First-principles data

Task: estimate the r2SCAN result for TaZrC2 (Pmmn).
Answer: volume per atom 12.0 A^3/atom

Task: estimate the HSE06 result for monoclinic In2Sn3S7 (P2_1/m).
Answer: volume per atom 23.1 A^3/atom

Task: estimate the vdW-DF-cx result for dhcp palladium (-1.6% uniaxial strain along [11-20]).
Answer: volume per atom 14.6 A^3/atom
Experimentally, unstrained Pd (Fm-3m) has a volume of 14.75 Å³/atom (diffraction).

Q: What does PBEsol give for monoclinic Ta8NbV5 (Pm) (-3% uniaxial strain along [100])?
A: The volume per atom is 15.9 A^3/atom.

Task: estimate the r2SCAN+rVV10 result for monoclinic NpS2Br2 (C2/m).
Answer: volume per atom 29.4 A^3/atom

Task: estimate the HSE06 result for trigonal NaMgBiI6 (P312).
Answer: volume per atom 40.4 A^3/atom

Q: What does mBEEF give for cubic TaNi (Pm-3m)?
A: The volume per atom is 13.9 A^3/atom.

Task: estimate the HSE06 result for ScZr2HgN (P4/mmm).
Answer: volume per atom 17.6 A^3/atom

Task: estimate the PBEsol result for monoclinic La2TaNbO8 (C2) (+1.6% biaxial strain in the (100) plane).
Answer: volume per atom 13.8 A^3/atom

Q: What does r2SCAN give for SrCuZnGaS4 (Cc)?
A: The volume per atom is 21.3 A^3/atom.

Q: What does PBEsol give for monoclinic La5V2O12 (C2/m) (no spin)?
A: The volume per atom is 14.5 A^3/atom.

Task: estimate the r2SCAN+rVV10 result for triclinic C7H11Cl3O (P-1).
Answer: volume per atom 10.6 A^3/atom
In experiments on C7H11Cl3O (P-1), the volume is 11.51 Å³/atom (180 K, diffraction).